compound  symmetry  system  theory  remark  result  expt.
Ca2Pd3Ga4  Fmmm  -  r²SCAN  -  interband ε2 at 3 eV 7.3; interband ε2 at 5 eV 5.8  -
monoclinic TlSrO2Br  P21/m, no. 11  -  r2SCAN + SOC  -  valence-band spin splitting 0.00 meV; valence-band spin-splitting coefficient α 0.00 eV Å; conduction-band spin splitting Δc 0.00 meV; CB spin-splitting coefficient α 0.00 eV Å  -
orthorhombic Y2ScNiCu2Al3  Amm2, no. 38  -  r²SCAN  -  number of 4d electrons per yttrium atom in filled states 2.3; centre of gravity of the occupied Y 4d states with respect to the Fermi energy -2.10 eV; number of 3d electrons per scandium atom in filled states 1.8; centre of gravity of the occupied Sc 3d states with respect to the Fermi energy -1.78 eV; number of 3d electrons per nickel atom in filled states 8.9; centre of gravity of the occupied Ni 3d states with respect to the Fermi energy -1.98 eV  -
Hf3SiN  Cmcm  -  r²SCAN  -  second-order elastic constant C44 97.7 GPa; second-order elastic constant C55 143 GPa; second-order elastic constant C66 157 GPa  -
orthorhombic RbCeCuSe3  Cmcm, no. 63  -  r2SCAN+rVV10  -  average volume of rubidium atoms by Bader partitioning 27.5 Å3; average volume of cerium atoms by Bader partitioning 19.1 Å3; average volume of copper atoms by Bader partitioning 14.8 Å3; average volume of selenium atoms by Bader partitioning 34.6 Å3  -
Ba2AlTiTe5  Cmc21  -  r2SCAN+rVV10  -  distance to the convex hull 35 meV per atom; cohesive energy (E_coh) 4.17 eV/atom; density 5.42 g/cm^3; formation energy with SOC -1.315 eV/atom  -
tetragonal EuVO4  I41/a, no. 88  -  HSE06  -  electronic contribution to the dielectric constant 4.50; refractive index n 2.12; n_max − n_min 0.070; reflectivity below the band gap 0.129; electronic contribution to the polarizability 9.50 Å³ per formula unit  -
hexagonal LaHBr2  P63/mmc, no. 194  temperature: 300 K  r2SCAN+rVV10  -  heat-carrier mean free path (median) 40 nm; thermal-conductivity-weighted median phonon group velocity 2.2 km s⁻¹; median heat-carrier lifetime 17 ps  -
V on Cd2SeTe(110)  -  -  r2SCAN with HSE06 band edges  this method failed a lab check: a barrier's change between two contacts on one III–V crystal; this method failed a lab check: a barrier's change between two nitrides or other such compounds on Si or Ge  ΦBn -0.36 eV; ΦBp 1.46 eV  -
orthorhombic CsHoSiS4  P212121, no. 19  -  r²SCAN  -  refractive index for polarisation parallel to the a-axis 2.160; refractive index for polarisation parallel to the b-axis 2.120; index of refraction for c-polarized light 1.953  -
monoclinic CsKSnF6  C2, no. 5  -  DD-r2SCANH  -  theoretical band gap 11.95 eV  -
LiCaCl3  Cmc21  +2.25% shear strain between [001] and [010]  r2SCAN+D3(BJ)  -  strain energy per atom 0.489 meV per atom; stress in shear 0.337 GPa  -
Na3VO2(HIO6)·5H2O  P-1  -  r2SCAN+rVV10 shifted to the HSE06 gap  -  n (λ = 589 nm, E at 35° to c) 1.69; 589 nm refractive index along an indicatrix axis inclined at 9° to b 1.70; 589 nm refractive index along an indicatrix axis inclined at 27° to a 1.75  -
trigonal Cs3HF2  P-3m1, no. 164  -  r2SCAN+rVV10  -  distance to the convex hull 5 meV per atom; cohesive energy (E_coh) 3.11 eV/atom; density 4.38 g/cm^3  -
tetragonal MgRh4Zn2In  P4/mmm, no. 123  -  r²SCAN  -  worst-axis ρ0λ 9.82 ×10⁻¹⁶ Ω m²  -
monoclinic C16H16N2  P21/c, no. 14  -  r2SCAN+rVV10  -  ΔEf 0.01 eV/atom  -
hexagonal Ga2Se3  P6122, no. 178  -  r2SCAN+rVV10  -  average volume per atom 24.8 Å^3/atom  Ga2Se3 (Cc): volume = 24.56 Å³/atom (diffraction)
tetragonal Mn2IrZn2PtAl2  P-4m2, no. 115  -  r²SCAN  -  average DOS within approximately ±0.2 eV of the Fermi level 0.344 states/eV per atom; spin polarization near the Fermi level -9.93 %; largest atomic spin magnetic moment 3.767 μ_B  -
monoclinic CaSiN2  P21/c, no. 14  -  r²SCAN  -  second-order elastic constant C44 52.6 GPa; second-order elastic constant C55 59.7 GPa; second-order elastic constant C66 28.8 GPa; second-order elastic constant C15 12.5 GPa; second-order elastic constant C25 11.7 GPa; second-order elastic constant C35 -30.5 GPa  -
orthorhombic Ni2InGa5  Immm, no. 71  -  r²SCAN  -  real dielectric function ε1(633 nm) -8.2; imaginary part of the dielectric constant at a wavelength of 633 nm 30  -
hexagonal TiSiC2  P63mc, no. 186  -  r2SCAN+rVV10  -  theoretical minimum direct band gap 1.211 eV  -
CoNi5  C2/m  +2% biaxial strain in the (001) plane  GGA-PBEsol  -  cell length a 4.325 Å; b 7.486 Å; c 4.208 Å; density 9.149 g/cm^3; avg. NN distance rNN 2.443 Å; minimum first-shell coordination distance d_min of Ni 2.442 Å  -
rhombohedral BaSr2V2O8  R-3m, no. 166  -  r2SCAN + SOC  -  valence-band spin splitting 0.00 meV; valence-band spin-splitting coefficient α 0.00 eV Å; conduction-band spin splitting Δc 0.00 meV; CB spin-splitting coefficient α 0.00 eV Å  -
V3Rh  Immm  -  r²SCAN  -  spectral width of the hyperbolic regime 0.00 eV; ⟨ε2^inter⟩ (800–2500 nm) 65  -